r2SCAN meta-GGA gives Pt<sub>2</sub>Mg<sub>2</sub>Ge [C2/c, monoclinic] a DOS at the Fermi level (SOC included) of 0.36 per eV per atom.
r2SCAN meta-GGA gives NiB<sub>3</sub> [Imma, orthorhombic] (remark: the magnetic order is undecided) a largest atomic magnetic moment of 0.21 μB, a volume magnetization μ<sub>0M</sub> of 0.07 T, a Fermi-level spin polarization magnitude of 29 % and a lowest energy among non-FM spin configurations, referenced to FM of 1 meV per magnetic atom.
SevenNet-0 (machine-learned potential) predicts that MgTiO3 [I4/m] has an elastic stiffness c44 of 37.71 GPa, a ν (Hill average) of 0.232, a longitudinal wave velocity of the polycrystalline aggregate of 5.538 km s⁻¹, a transverse acoustic velocity v<sub>T</sub> in polycrystalline form of 3.271 km s⁻¹ and an elastic Debye temperature θ<sub>D</sub> of 445.1 K. In experiments on MgTiO3 (R-3), the Debye temperature is 687 K (from elastic constants, from the density and sound velocities measured by Liebermann). In experiments on MgTiO3 (ilmenite structure, R-3), the longitudinal speed of sound is 8.38 km/s (polycrystal) and the transverse speed of sound is 4.49 km/s (polycrystal).
WC gives MgBaO<sub>2</sub> [P3<sub>1</sub>21, trigonal] a mean atomic volume of 17.0 A^3/atom.
r2SCAN+rVV10 predicts that Pm-3m LaAlO3(100) on Pnma Cd2GeAs4(001) has a W<sub>sep</sub> of 0.93 J/m², a smallest cross-interface atomic separation of 2.19 angstrom and a potential step due to the interface dipole of -1.73 eV.
HSE06, as a correction to r2SCAN+rVV10 gives the (010) surface of Li2In2SiS6 [Cc] a surface HSE06-calculated ionization energy (IE) of 7.35 eV and an E<sub>vac</sub> − E<sub>C</sub> (HSE06) of 4.11 eV.
r2SCAN meta-GGA gives Al<sub>3</sub>FeSc<sub>3</sub>Ge<sub>2</sub> [P-62m, hexagonal] (remark: The state that began with all its spins parallel has lost its moments, and lies 52 meV per spin above this order in r2SCAN, which is far less than parallel spins do in the model. So its spins don't follow the model, and none of these values can be relied on) a molecular-field ordering temperature of 485 K, a paramagnetic Curie–Weiss temperature of -570 K, a magnon bandwidth of 152 meV and a spin-wave velocity along the fastest direction of 91 km s⁻¹.
r2SCAN meta-GGA gives GaZn<sub>3</sub>Y<sub>4</sub> [R-3m, rhombohedral] (+1.2% uniaxial strain along [1-100]) a mean transverse strain ε<sub>trans</sub> of -0.277 %.
r2SCAN+U gives HgCuBa<sub>2</sub>TlO<sub>5</sub> [I4mm, tetragonal] a calculated SOC-corrected band gap of 0.00 eV.
r2SCAN meta-GGA gives TaY<sub>3</sub>O<sub>7</sub> [C222<sub>1</sub>, orthorhombic] (at 300 K) a median phonon MFP for thermal transport of 21 nm, a κ-weighted median phonon speed of 3.0 km s⁻¹ and a median relaxation time of heat-carrying phonons of 6.0 ps.
r2SCAN meta-GGA predicts that dimanganese boride [I4/mcm, tetragonal] (at 8 GPa) has a near-Fermi-level density of states (DOS, window half-width ≈ 0.2 eV) of 0.755 states/eV per atom.
r2SCAN meta-GGA predicts that PbSbO2At [Cmcm] has an E above hull of 0.0 meV per atom, a crystal density of 8.23 g/cc and a ΔH<sub>f</sub> (incl. SOC) of -1.051 eV/atom.
HSE06 hybrid DFT gives Co on Si's site in amorphous HfSiO4 (mean over sites) (remark: this method missed its lab check; a learned potential made the glass) a vertical charge transition level above the VBM, charge +1 to 0 of 2.03 eV, a vertical CTL (+1 → 0) depth from the CBM of 3.93 eV, a vertical charge transition level above the VBM, charge 0 to -1 of 3.05 eV, a vertical CTL (0 → -1) depth from the CBM of 2.89 eV, a vertical charge transition level above the VBM, charge -1 to 0 of 0.80 eV and a vertical CTL (-1 → 0) depth from the CBM of 5.17 eV.
r2SCAN+U gives CoCaTeO<sub>6</sub> [Cc, monoclinic] a magnitude of m<sub>s</sub>(Co) with SOC of 0.91 μB and a total spin mag. moment incl. SO coupling of 1.00 μB per formula unit.
r2SCAN meta-GGA predicts that Ga<sub>2</sub>Y [P6/mmm, hexagonal] has a resistivity ρ<sub>a</sub> at T = 300 K of 23 μΩ cm and a c-axis resistivity at 300 K of 48 μΩ cm. Measurements on Ga2Y (P6/mmm) find a resistivity of 48 μΩ cm (film, 295 K, four-probe).
r2SCAN meta-GGA gives Al<sub>3</sub>CrTi<sub>12</sub> [P-6m2, hexagonal] a formation energy of -0.18 eV/atom.
r2SCAN meta-GGA predicts that Ca3Rh [P63/m] has a Ca-site V<sub>zz</sub> of 1.96 ×10²¹ V/m², a η of the EFG at Ca of 0.22, an abs(C<sub>Q</sub>) for Ca of 1.93 MHz, a highest pure quadrupole resonance frequency of calcium of 0.412 MHz, a Rh-site V<sub>zz</sub> of 2.83 ×10²¹ V/m² and a η of the EFG at Rh of 0.00.
HSE06 hybrid DFT predicts that Ga3Al2N4P [R3m] (+1% biaxial strain in the (10-10) plane, other dimensions held) has a calculated band gap of 0.00 eV.
PET-OMat-S (machine-learned potential) gives Ir<sub>2</sub>ZrCa [P4/mmm, tetragonal] a mean atomic volume of 19.2 A^3/atom.
TM predicts that a neutral vacancy on the mercury sublattice (V<sub>Hg</sub>) (next to 4 S) in Zn<sub>4</sub>Hg<sub>2</sub>S<sub>3</sub>Se<sub>3</sub> [P1, triclinic] (24-atom cell, from the pure elements) (remark: doubtful: it includes the strain energy of another functional's geometry) has an energy of formation of 2.38 eV.
r2SCAN meta-GGA predicts that the (013) surface of inverse spinel NiFe2O4 [Imma] (remark: may be polar) has a surface energy σ of 1.60 J/m².
r2SCAN with HSE06 band edges predicts that Si vacancy in BaGa2Si2O8 [C2/c] (site 8f at 0.08 0.36 0.52) (remark: further charges may be stable) has a ZPL position for electron capture by a center of charge -1 of 3.24 eV and a structural relaxation energy after a defect of charge -1 captures an electron of 3.00 eV.
optB86b-vdW gives Mo3AlGa2Sb3 [Fmm2] (-2.4% biaxial strain in the (100) plane) a near-Fermi-level density of states (DOS, window half-width ≈ 0.2 eV) of 0.129 states/eV per atom.
r2SCAN with HSE06 band edges predicts that an interstitial hydrogen atom (H<sub>i</sub>) in PtAgO<sub>2</sub> [P2/m, monoclinic] (in equilibrium with the phases into which the crystal would decompose) (remark: further charges may be stable) has a formation energy for E<sub>F</sub> in the middle of the band gap of 1.17 eV.